DFT results

* Cu6Li7O12 in No. 2: r²SCAN Drude plasma frequency 0.76 eV, root-mean-square Fermi velocity 1.19 ×10⁵ m/s, ρ0 × λ 115 ×10⁻¹⁶ Ω m², lowest free-carrier plasma energy 0.17 eV, max. plasma freq. 0.97 eV, ρλ along the most favorable axis 73.3 ×10⁻¹⁶ Ω m²
* GaBP2 in No. 8: PBEsol+D3 average electron effective mass 0.31 m_e
* ferrous sulfide in No. 194: GGA-PBEsol elastic stiffness c33 389.9 GPa, elastic stiffness c44 109.1 GPa, ν_VRH 0.291, longitudinal sound speed in the polycrystalline material 7.342 km s⁻¹, isotropic aggregate VS 3.983 km s⁻¹, θD^el 583.0 K [observed: FeS (tetragonal anti-PbO type, P4/nmm): Debye temperature = 257 K (single crystal, calorimetric, relaxation calorimetry)]
* ilmenite sodium antimonate, temperature: 300, mass of: Na, mass: 6.9: Boltzmann equation in r2SCAN+rVV10, with Na's mass set to 6.9 orientation-averaged phonon thermal conductivity at 300 K from the Boltzmann transport equation using r²SCAN and a modified mass for one element 14.96 W/(m·K), largest eigenvalue of κ_lat (r2SCAN, phonon BTE, T = 300 K, one element's mass altered) 20.17 W/(m·K), r2SCAN BTE phonon thermal conductivity κph in the direction of poorest heat conduction at 300 K, with one element assigned a different mass 4.55 W/(m·K), ratio of maximum to minimum directional lattice thermal conductivity at 300 K from the Boltzmann transport equation with r2SCAN and an altered atomic mass for one element 4.43, orientationally averaged lattice thermal conductivity κl at 300 K with monoisotopic elements and mass substitution on one species (Peierls–Boltzmann equation, r2SCAN) 15.05 W/(m·K), average phonon linewidth-to-frequency ratio at 300 K from the r2SCAN Boltzmann transport equation with the mass of one element modified 1.28 %
* Ca2LuRuO6 in C2/m: SevenNet-0 (machine-learned potential) (remark: without LO-TO splitting) top zone-centre optical mode 709 1/cm
* β-TeO2 in Pbca, (001) surface, ending in half a plane of Te over half a plane of O, half a plane of O, half a plane of Te and Te, from the bulk band edges: r2SCAN+rVV10 surface ionisation energy 5.36 eV
* ZnRbCsI4 in No. 11: r2SCAN+rVV10 energy above hull (E_hull) 0.0 meV/atom, cohesive energy Ec 2.64 eV/atom, D_calc 4.33 g cm⁻³, formation energy per atom including spin-orbit coupling -1.321 eV/atom
* InAg2Ca in No. 194, (10-10) surface, 8.2 Å thick film: r²SCAN surface energy γ 0.97 J m⁻²
* W4TiHf in No. 216: r²SCAN Fermi-level DOS including spin-orbit effects 0.39 per eV per atom, spin-orbit-corrected cohesive energy E_coh 6.89 eV/atom
* RhFe4 in No. 12: r²SCAN calculated E_gap 0.00 eV
* C16H8BrClF3NO in No. 2: r2SCAN+rVV10 occupation n_2p per F atom 5.1, DOS-weighted average of E − E_VBM over occupied F 2p states -6.55 eV
* SnRbCsSiTe4 in No. 14, temperature: 300: r2SCAN+rVV10 κL along the highest-κ direction at 300 K (r2SCAN, BTE) 0.21 W/(m·K), isotopically pure average lattice thermal conductivity at 300 K (r2SCAN, BTE) 0.19 W/(m·K), 4-phonon to total scattering rate ratio for heat-carrying modes (phonon BTE, r2SCAN, 300 K) 18.3 %, phonon mean-free-path at a normalised accumulated thermal conductivity of 0.5 at 300 K (Peierls–Boltzmann equation, r²SCAN) 4.4 nm, lattice contribution to the thermal conductivity along a at 300 K (Boltzmann transport, r2SCAN functional) 0.21 W/(m·K), BTE-calculated b-direction phonon thermal conductivity κph at 300 K in r2SCAN 0.17 W/(m·K)
* C18H28MnN6O2S2 in No. 2: r2SCAN+rVV10 stiffness coefficient c44 10.1 GPa, stiffness coefficient c55 7.7 GPa, stiffness coefficient c66 2.5 GPa, stiffness coefficient c14 2.4 GPa, stiffness coefficient c15 -0.4 GPa, stiffness coefficient c16 -2.1 GPa
* Pt3Rb2S4 in No. 69, calculated at 600 K: r2SCAN+rVV10 v_median of heat carriers along the axis of largest κ 1.3 km s⁻¹, median lifetime of heat-carrying phonons along the direction of highest thermal conductivity 3.6 ps
* kagome Fe3Sn2 in R-3m, (01-12) surface, ending in Sn over 2 Fe: r²SCAN surface energy γ 1.25 J m⁻²
* Al2PtEu in No. 63: PBEsol+SOC net magnetic moment μ 1.73 μ_B/atom
* PdFrTe in No. 12: r2SCAN+rVV10 Vzz(Fr) -11.4 ×10²¹ V/m², francium electric field gradient (EFG) asymmetry parameter 0.13, Vzz(Pd) 4.63 ×10²¹ V/m², palladium electric field gradient (EFG) asymmetry parameter 0.82, magnitude of e²qQ/h at the Pd site 73.8 MHz, highest NQR transition frequency for Pd 20.1 MHz
* GaV4C2As in No. 187: r²SCAN Vzz(Ga) -12.8 ×10²¹ V/m², gallium electric field gradient (EFG) asymmetry parameter 0.00, magnitude of e²qQ/h at the Ga site 53.1 MHz, highest NQR transition frequency for Ga 26.6 MHz, Vzz(C) 0.17 ×10²¹ V/m², carbon electric field gradient (EFG) asymmetry parameter 0.00
* Ga3Ir2Ca2 in No. 12: r²SCAN shear modulus μ 41.7 GPa, E 108 GPa, Poisson coefficient 0.29, D_calc 8.18 g cm⁻³, bulk modulus 81.2 GPa, universal anisotropy 1.6
* Tc2MnO8 in No. 12: HSE calculated single-layer band gap 2.61 eV
* MoSiP3O11 in R-3c, at 300 K: r2SCAN+U frequency at 50% cumulative lattice thermal conductivity for 100 nm grains 57 1/cm, frequency at 90% cumulative lattice thermal conductivity for 100 nm grains 195 1/cm
* CrCu2F6 in No. 58: r2SCAN+U DOS(EF) 0.42 per eV per atom
* Pd3Ni4W in No. 139: r²SCAN dNN(Ni–Pd) 2.55 Å, dNN(W–Ni) 2.55 Å
* SnCa2S4 in No. 2: r2SCAN+rVV10 compression modulus 50 GPa